Computed values

tetragonal Rh12Ir3Pt in P4/mmm, 193Ir Mössbauer spectroscopy | r2SCAN | average Mössbauer isomer shift (IS) referenced to iridium metal 0.69 mm/s
RbPaS3 in I4/mcm | HSEsol | computed direct gap E_g^dir 2.19 eV | mass density 4.92 g/cm^3
tetragonal Y2FeAl4Ge2(001) surface in I4/mmm, Y termination above Ge | r2SCAN | specific surface energy 0.83 J/m^2
tetragonal AgAuAl2Te4 in I-42m | r2SCAN+rVV10 and r2SCAN | elastic stiffness constant C11 68.0 GPa | elastic stiffness constant C12 48.5 GPa | elastic stiffness constant C13 47.1 GPa | elastic stiffness constant C33 71.7 GPa | elastic stiffness constant C44 20.5 GPa | elastic stiffness constant C66 25.4 GPa
monoclinic BaSb2Se4 in P2_1/c, point defect Co_Sb, site 4e at 0.4 0.03 0.59, in the growth that favours it most | r2SCAN+rVV10 with HSE06 band edges | formation energy with the Fermi level at midgap 0.31 eV
Cr2Pt6B, (111)-oriented film, about 14 Å thick (on the ordered crystal's own axes) | HSE12 | electron work function 5.64 eV
YAsOSe2 in P4/nmm, electrons | r2SCAN + SOC (remark: The undoped crystal's own electrons and holes change the coefficient by 10 μV/K or more up to 10¹⁹ per cm³ at 300 K, up to 10²⁰ at 600 K and up to 10²⁰ at 900 K, and the second set's often at heavier doping and lower temperature too. Those values hang on the gap, and on giving electrons and holes the same relaxation time. r2SCAN usually makes a gap too narrow) | 300 K Seebeck coefficient when doped to 1e+20 carriers per cubic centimeter -172 μV/K | 300 K Seebeck coefficient when doped to 1e+21 carriers per cubic centimeter -80 μV/K
TaMoC2 in P63/mmc, (10-11) surface | r2SCAN | specific surface energy 2.65 J/m^2
Ca5Mg3 in I4/mcm | r2SCAN | shortest Mg–Mg bond length 3.09 Å | NN Ca–Mg separation 3.39 Å
tetragonal LaRu2Ge2 in I4/mmm | r2SCAN+rVV10 | largest plasma energy ħω_p along any direction 5.39 eV | range of the plasma energy ħω_p over all directions (highest minus lowest) 2.21 eV
C3H5N9 in P-1 | HSE06+D3 | cell volume per atom 9.8 Å³ per atom [measured: volume 9.92 Å³/atom (150 K, diffraction)]
Sb2O3 in Pccn, holes | r2SCAN + SOC | 600 K Seebeck coefficient when doped to 1e+18 carriers per cubic centimeter 625 μV/K | 600 K Seebeck coefficient when doped to 1e+19 carriers per cubic centimeter 428 μV/K | 600 K Seebeck coefficient when doped to 1e+20 carriers per cubic centimeter 241 μV/K | 600 K Seebeck coefficient when doped to 1e+21 carriers per cubic centimeter 108 μV/K
tetragonal Li2BaBe4O6 in P4/ncc, at 600 K | r2SCAN | median heat-carrier MFP 8.8 nm | median group velocity of heat-carrying phonons 2.9 km s⁻¹ | κ-weighted median phonon relaxation time 3.0 ps
monoclinic TlCr3Se5 in C2/m | r2SCAN shifted to the HSE06 gap | long-wavelength refractive index 3.24 | high-frequency relative permittivity 10.5 | refractive index at 589 nm 4.11 | long-wavelength birefringence 0.150 | birefringence (λ = 589 nm) 0.384 | E_onset (direct absorption, α = 1/μm) 1.75 eV
film of orthorhombic ZnGeN2(100) on monoclinic BiVO4(110), lattice match 4 | r2SCAN+rVV10 | work of separation per unit area 1.33 J/m^2 | shortest interfacial contact distance 1.82 Å | interfacial dipole 0.772 eV
monoclinic La2Pd2Ga in C2/m | r2SCAN | lightness in the CIE L*a*b* color space 78 | redness (a*) 2 | b* (CIELAB color) 11 | C* value in CIELAB color space 12